{"compound": "hexagonal intermetallic ZrCu2", "space_group": "#191", "method": "DFT (r2SCAN)", "calculated band gap [eV]": 0.00}
{"compound": "rhombohedral TiNF", "space_group": "#166", "method": "hybrid DFT (HSE06)", "calculated band gap [eV]": 1.93}
{"compound": "CoIn3", "space_group": "P42/mnm", "method": "DFT (r2SCAN)", "net magnetic moment [μB per atom]": 0.00}
{"compound": "cubic Ba", "space_group": "#229", "system": "-2.4% uniaxial strain along [111]", "method": "DFT-PBEsol", "volume [Å³ per atom]": 56.9, "observed": "unstrained Ba (Im-3m): volume = 62.50 Å³/atom (5 K, diffraction)"}
{"compound": "rhombohedral ordered Sc0.5Al0.5N", "space_group": "#160", "method": "DFT (r2SCAN)", "remark": "doubtful", "hole mass (harmonic mean over directions) [m_e]": 2.239}
{"compound": "hexagonal ordered Mo0.5W0.5S2", "space_group": "#187", "system": "+1% biaxial strain in the (0001) plane", "method": "PBE+D3(BJ)", "lowest optical phonon at the zone centre (negative if imaginary) [cm⁻¹]": 33.56}
{"compound": "MoF3", "space_group": "Pm-3m", "system": "transition: Néel", "method": "r2SCAN+U fit to orders", "mean-field Néel temperature by the fit to orders [K]": 355, "Curie-Weiss temperature by the fit to orders [K]": -362, "magnon bandwidth by the fit to orders [meV]": 61, "magnon speed by the fit to orders [km/s]": 21.8}
{"compound": "trigonal ZnPtTeO6", "space_group": "#149", "method": "hybrid DFT (HSE06)", "net magnetic moment [μB per atom]": 0.00}
{"compound": "trigonal KAlTiO4 (potassium aluminum titanium oxide)", "space_group": "#159", "method": "DFT (r2SCAN)", "net magnetic moment [μB per atom]": 0.00}
{"compound": "cubic intermetallic Ba4Bi3", "space_group": "#220", "method": "a learned potential, at 300 K with vibrations, on a structure that the potential relaxed and DFT didn't", "volume at 300 K with vibrations by a learned potential [Å³ per atom]": 42.25, "observed": "volume = 41.94 Å³/atom (diffraction)"}
{"compound": "rhombohedral MnNbCl6 (manganese niobium chloride)", "space_group": "#148", "method": "r2SCAN+U+rVV10", "density [g/cm³]": 3.25, "energy above competing phases [meV/atom]": 65}
{"compound": "hexagonal VZrC2 (vanadium zirconium carbide)", "space_group": "#187", "method": "DFT (r2SCAN)", "resistivity at 300 K [μΩ cm]": 34.6}
{"compound": "MoReS2Se2", "space_group": "Cm", "system": "sheet, 1 layer", "method": "PBE+D3(BJ)", "cleavage energy [J/m²]": 0.62}
{"compound": "delafossite CoPtO2", "method": "DFT (r2SCAN)", "formation energy [eV per atom]": -1.08}
{"compound": "orthorhombic SrCuCrS3 (strontium copper chromium sulfide)", "space_group": "#63", "method": "DFT (r2SCAN)", "density [g/cm³]": 4.43, "energy above competing phases [meV/atom]": 48, "cohesive energy [eV/atom]": 4.30}
{"compound": "monoclinic CoP2 (cobalt phosphide)", "space_group": "#14", "method": "r2SCAN, from the elastic constants", "longitudinal sound speed of a polycrystal [km/s]": 8.33, "shear sound speed of a polycrystal [km/s]": 5.16, "Debye temperature from the elastic constants [K]": 714}
{"compound": "tetragonal AcTe3S", "space_group": "#129", "method": "r2SCAN+rVV10, for the best-conducting or the mean polarisation", "energy of the lowest plasmon for the best-conducting or the mean polarisation [eV]": 13.09}
{"compound": "vacancy-ordered double perovskite Cs2SnBr6", "space_group": "#225", "method": "DFT (r2SCAN)", "density [g/cm³]": 4.336, "mean distance to the nearest neighbour [Å]": 2.909, "lattice constant a [Å]": 10.98, "mean distance from the Sn site to its 6 nearest neighbours [Å]": 2.630, "observed": "a = 10.8 Å"}
{"compound": "GeSi3", "space_group": "R3m", "system": "under +4.5% of biaxial strain in the (0001) plane ({111} on the underlying cubic axes)", "method": "DFT (LDA)", "calculated gap between filled and empty levels [eV]": 0.102}
{"compound": "hexagonal Mg(OH)Cl", "space_group": "#186", "method": "r2SCAN+D3", "formation energy [eV per atom]": -2.05, "observed": "Mg(OH)Cl (phase not stated): formation enthalpy = -191.3 kcal/mol (298 K)"}
{"compound": "IrCuAl", "space_group": "P3m1", "method": "DFT (r2SCAN)", "bulk modulus [GPa]": 194}
{"compound": "monoclinic LiMnO2 (lithium manganese oxide)", "space_group": "#14", "system": "double counting: following, kelvin: 1200", "method": "PBEsol+DMFT at 1200 K, paramagnetic", "paramagnet's gap by DMFT [eV]": 1.5, "paramagnet's largest lasting local moment along one axis by DMFT [μB]": 3.9, "largest instantaneous local moment along one axis by DMFT [μB]": 3.98}
{"compound": "Co2HfSi2", "space_group": "I4/mmm", "method": "DFT (r2SCAN)", "density of states within about 0.2 eV of the Fermi level [states/eV per atom]": 0.428}
{"compound": "cubic MgCu2Ge (magnesium copper germanide)", "space_group": "#225", "method": "DFT (LDA)", "volume [Å³ per atom]": 13.5}
{"compound": "MgPt2Si", "space_group": "P63/mmc", "system": "(10-12) surface", "method": "DFT (r2SCAN)", "surface energy [J/m²]": 1.36}
{"compound": "tetragonal CsFeO2 (cesium iron oxide)", "space_group": "#122", "system": "transition: Néel", "method": "DFT (r2SCAN)", "energy of disordered spins above the order [meV per spin]": 231, "share of their size that disordered spins keep [%]": 103, "change of pressure as the spins disorder [GPa]": 1.4}
{"compound": "TiTaWC3", "space_group": "I4mm", "method": "DFT-PBEsol", "volume [Å³ per atom]": 10.4}
{"compound": "monoclinic K2HfZr3O9 (potassium hafnium zirconium oxide)", "space_group": "#11", "method": "DFT (r2SCAN)", "volume [Å³ per atom]": 15.2}
{"compound": "triclinic K4PbO4 (potassium lead oxide)", "space_group": "#2", "method": "DFT-PBE", "density [g/cm³]": 3.61, "energy above competing phases [meV/atom]": -84, "cohesive energy [eV/atom]": 3.37}
{"compound": "K2SO3", "space_group": "P-3m1", "method": "DFT (r2SCAN)", "density [g/cm³]": 2.47, "energy above competing phases [meV/atom]": 86, "cohesive energy [eV/atom]": 4.06}
{"compound": "tetragonal KSrPd2H4 (potassium strontium palladium hydride)", "space_group": "#123", "method": "DFT (r2SCAN)", "volume [Å³ per atom]": 14.1}
{"compound": "trigonal ordered Ga0.5Al0.5As0.5Sb0.5", "space_group": "#156", "method": "WC", "volume [Å³ per atom]": 25.7}